Calculated properties

According to r2SCAN+rVV10, Cs2S2O3·H2O (C2/m) has a magnetic moment of 0.00 μB/atom.
According to r²SCAN, rhombohedral Rb₂CaSn₃O₈ (R-3m) has an electronic permittivity of 3.04, a lowest optical vibration at Γ of 51 cm⁻¹ and a highest vibration at Γ, with the longitudinal shift of 586 cm⁻¹.
According to r2SCAN, from the optical spectrum, LiCu2O3 (Pmmn) has a plasma energy of the free electrons of 3.63 eV.
According to r2SCAN+rVV10, rhombohedral RbRuBr₆ (R-3m) (gap: HSE06, wavelength: 589, thickness: 500) has a calculated Kane energy of the transition across the least direct gap of 0.00 eV.
According to r²SCAN, orthorhombic PtCuZn (Cmmm) has a volume of 13.4 Å³/atom.
According to r2SCAN+rVV10, trigonal YAlN₂ (P3m1) has a formation energy of -1.54 eV/atom.
At the r²SCAN level, hexagonal Ti₂Be₂AlGe (P-6m2) shows a formation energy of -0.38 eV/atom.
According to r²SCAN, orthorhombic LaIrH₅ (Immm) has a density of 8.11 g/cm³, an energy above competing phases of 35 meV/atom, a cohesive energy of 3.84 eV/atom and a states at Fermi level of 0.06 per eV per atom.
As measured, unstrained AlN (P63mc) has an electron mobility of 426 cm²/(V s) and a hole mobility of 14 cm²/(V s) (298 K). At the PBEsol on HSE06 bands+SOC level, AlN (aluminium nitride) (-1% equibiaxial strain in (0001)) shows an electron mobility at 300 K (mean over directions) of 810.9 cm²/(V s), an electron mobility at 300 K (in the strained plane, on average) of 909.1 cm²/(V s), an electron mobility at 300 K (normal to the strained plane) of 614.4 cm²/(V s), a hole mobility at 300 K (mean over directions) of 47.98 cm²/(V s), a hole mobility at 300 K (in the strained plane, on average) of 19.23 cm²/(V s) and a hole mobility at 300 K (normal to the strained plane) of 105.5 cm²/(V s).
At the r2SCAN+rVV10 level, tetragonal HgZnPo₂ (I-42d) shows a volume of 34.3 Å³/atom.
According to r²SCAN, MgVMnH6 (F-43m) has a formation energy of -0.13 eV/atom.
At the PBEsol level, cubic CaSe (calcium monoselenide) (Fm-3m) (cell parameters taken from PbSe) shows a mean distance to the nearest neighbour of 3.049 Å and a mean distance from the Ca site to its 6 nearest neighbours of 3.049 Å.
At the r²SCAN level, orthorhombic LuSCl (Pmmn) shows a magnetic moment of 0.00 μB/atom.
At the PET-OMAD-S (machine-learned potential) level, antiperovskite Lu₃InN (Pm-3m) shows a formation energy of -1.04 eV/atom.
According to r²SCAN, rhombohedral CrMnGaC (R3m) has a largest atomic moment of 2.63 μB, a magnetisation of 1.20 T, a size of the spin polarisation at Fermi level of 6 % and a lead of parallel spins over the best other order of 29 meV per magnetic atom.
At the r2SCAN+U level, La2NiTcO6 (P21/c) shows a formation energy of -2.77 eV/atom.
According to PBE, orthorhombic Pd₆Pt₂Se (Cmmm) has a formation energy of -0.07 eV/atom.
Experimentally, HfO2 (phase not stated) has an electronic permittivity of 4 (from refractive index squared) and a refractive index of 1.95 (infrared). According to PBE, HfO2 (P42/nmc) has a mean electronic relative permittivity of 5.024, a long-wavelength refractive index (mean over directions) of 2.241 and a birefringence (extraordinary less ordinary index) of -0.119.
At the AMSET (r2SCAN's bands fitted to HSE06's, with spin-orbit coupling) level, monoclinic Ga₂Al₄O₉ (C2/c) (temperature: 300, bands: hse06, carriers: holes, doping: 19) shows a share of polar phonons in the pure crystal's scattering of holes at 300 K of 94 %, a rate at which polar phonons scatter holes in the pure crystal at 300 K of 35.2 per ps, a mobility with 10¹⁹ holes per cm³ at 300 K by AMSET of 8 cm²/(V s), a conductivity with 10¹⁹ holes per cm³ at 300 K by AMSET of 13 S/cm and a Seebeck coefficient with 10¹⁹ holes per cm³ at 300 K by AMSET of 500 μV/K.
At the r²SCAN level, trigonal In₂PAs (P3m1) shows a lowest optical phonon at the zone centre (negative if imaginary) of 30.61 cm⁻¹.
At the HSEsol level, a (1 1 0)-oriented tetragonal ScAlN₂ surface (P4/mmm) (film thickness 4.3 Å) shows a calculated band gap of 2.10 eV.
According to Boltzmann transport in two models of scattering (r2SCAN's bands fitted to HSE06's, with spin-orbit coupling), hexagonal PbTe (lead monotelluride) (P6₃/mmc) (temperature: 600, bands: hse06, doping: 20) has a two-signed Seebeck coefficient at 600 K of -8 μV/K.
Experiment gives Li2CO3 (C2/c) an optical gap of 7.5 eV (roughly, between 7.1 and 7.6 eV by the onset's assumed shape, at 295 K, by reflection electron energy loss spectroscopy). At the HSE06@PBE level, Li2CO3 (C2/m) shows a calculated band gap of 6.58 eV.
At the HSE06 (with r2SCAN's spin-orbit coupling added) level, tetragonal AgReO₄ (silver(I) perrhenate) (I4₁/a) (gap: HSE06, wavelength: 1550, thickness: 500) shows a calculated band gap with spin-orbit coupling of 3.53 eV and a calculated excess of the least direct gap over the band gap with spin-orbit coupling of 0.11 eV.
According to PBEsol+DMFT at 600 K, CoTeI (Pmmn) has a magnetic ions' share of the states at the poorer edge of the gap by DMFT, taken as 0 if there is no gap or a wide band sets it of 0.0 %.
According to r²SCAN, hexagonal Zr₃Nb₂Si₃B (P6₃/mcm) has a volume of 16.3 Å³/atom.
At the BEEF-vdW level, orthorhombic LaLuTe₃ (Cmcm) shows a density of 6.83 g/cm³.
At the r2SCAN level, Ge, doped with 10^20 cm⁻³ Ga and 10^20.7 cm⁻³ Sn, grown at 900 °C (remark: in holes, at the solubility limit) shows a log10 of the doping limit per cm³ of 20.95.
At the PBEsol level, hexagonal MoAl₂ (P6/mmm) shows an elastic constant C33 of 382.0 GPa, an elastic constant C44 of 63.16 GPa, a Poisson's ratio (Hill average) of 0.305, a longitudinal speed of sound in a polycrystal of 6.823 km/s, a transverse speed of sound in a polycrystal of 3.614 km/s and an elastic Debye temperature of 488.9 K.
At the r²SCAN level, rhombohedral LiMgTiRuO₆ (R3) shows a volume of 10.1 Å³/atom.
Experiment gives NiAs (P63/mmc) a formation enthalpy of -73.291 kJ/mol (single crystal, 298.15 K). At the LDA level, orthorhombic NiAs (nickel monoarsenide) (Cmc2₁) (remark: doubtful: it includes the strain energy of another functional's geometry) shows a formation energy of -0.30 eV/atom.
At the r²SCAN level, cubic LiCaN (F-43m) shows a shear modulus of 20 GPa and a Young's modulus of 56 GPa.